With PBEsol+DMFT, we obtain for hexagonal MoV2S6 (P-6m2) a Sommerfeld parameter γ of 24.093 mJ/(mol K²). Calculations on hexagonal molybdenum digermanide (MoGe2) (P6222) with PBEsol+DMFT yield a Sommerfeld parameter γ of 1.014 mJ/(mol K²). Calculations on Co2PdPt5 (I4/mmm) with PBEsol+DMFT yield a Sommerfeld parameter γ of 190.56 mJ/(mol K²). With PBEsol+DMFT, we obtain for monoclinic CoTi2Sb (P21/m) a Sommerfeld parameter γ of 9.772 mJ/(mol K²). Calculations on Sc2RhSn (P4/mmm) with PBEsol+DMFT yield a Sommerfeld parameter γ of 4.992 mJ/(mol K²). Calculations on Ni7Ge (Fm-3m) (+3.6% biaxial strain in the (001) plane, other dimensions held) with PBEsol+DMFT yield a Sommerfeld parameter γ of 99.20 mJ/(mol K²). Calculations on monoclinic Sn4Fe3 (C2/m) (at 1.5 GPa) with PBEsol+DMFT yield a Sommerfeld parameter γ of 93.87 mJ/(mol K²). With PBEsol+DMFT, we obtain for TiTaSn (I4/mmm) a Sommerfeld parameter γ of 4.332 mJ/(mol K²). With PBEsol+DMFT, we obtain for IrCo6Pt5 (Cmmm) a Sommerfeld parameter γ of 192.8 mJ/(mol K²). As measured, GaNi2Nb (Fm-3m) has a Sommerfeld coefficient of 6.48 mJ/(mol K²). With PBEsol+DMFT, we obtain for tetragonal GaNi2Nb (P4/mmm) a Sommerfeld parameter γ of 7.408 mJ/(mol K²). With PBEsol+DMFT, we obtain for the (11-20) surface of rhombohedral vanadium monoxide (VO) (R-3m) (5.3 Å film) a Sommerfeld parameter γ of 9.586 mJ/(mol K²). In experiments on unstrained Sr3Ru2O7 (Ccce), the Sommerfeld coefficient is 220 mJ/(mol K²) (zero magnetic field, low-temperature C/T). Calculations on tetragonal bilayer strontium ruthenate (Sr3Ru2O7) (-1% biaxial strain in the (110) plane) with PBEsol+DMFT yield a Sommerfeld parameter γ of 62.04 mJ/(mol K²). With PBEsol+DMFT, we obtain for Ti3RhZn2 (P4mm) a Sommerfeld parameter γ of 10.452 mJ/(mol K²). With PBEsol+DMFT, we obtain for tetragonal Cr2LaSi2C (P4/mmm) (+1% uniaxial strain along [001]) a Sommerfeld parameter γ of 20.580 mJ/(mol K²). With PBEsol+DMFT, we obtain for monoclinic Co2Ir3W (C2/m) (-2.25% uniaxial strain along [001]) a Sommerfeld parameter γ of 23.370 mJ/(mol K²). Calculations on the (0 1 0) surface of orthorhombic Al5Cu2CoRu (Imm2) (12.3 Å film) with PBEsol+DMFT yield a Sommerfeld parameter γ of 15.318 mJ/(mol K²).